DFT results

crystal; space group; expt.; theory; E_f [eV/atom]
ReO2; Pbcn; formation enthalpy = -445.2 kJ/mol (at 298 K, by a solid-electrolyte electrochemical cell); DFT (PBEsol); -1.58